The ionization energy is 589 kJ/mol for Er, 716 kJ/mol for Pb, 869 kJ/mol for Te, 533 kJ/mol for Nd, 503 kJ/mol for Ba, 941 kJ/mol for Se, 558 kJ/mol for In, 760 kJ/mol for Co, 865 kJ/mol for Ir and 603 kJ/mol for Yb.